Compound	Symmetry	System	Functional	V/N [Å3/atom]	lab value
LiYC	P4/nmm	-	HSE06 hybrid DFT	13.6	-
Ca2Y3Ge3	P63/mcm, No. 193	-	r2SCAN meta-GGA	25.9	-
Ti2MoAl5	P4/mmm	-	r2SCAN meta-GGA	15.5	-
Ga2AlPSb2	I-4m2, No. 119	-	PET-OMat-S (machine-learned potential)	26.9	-
Y2Se3	Cmcm	-	r2SCAN+D4	25.8	-
Nb3Sb	Pm-3n	-2.4% uniaxial strain along [001]	PET-MAD-S 1.6 (machine-learned potential)	18.3	unstrained Nb3Sb (Pm-3n): volume 18.19 Å³/atom (diffraction)
LiMgPdSb	F-43m, No. 216	-	r2SCAN meta-GGA	17.2	-
Ca2NiH6	Fm-3m	-	r2SCAN meta-GGA	9.5	-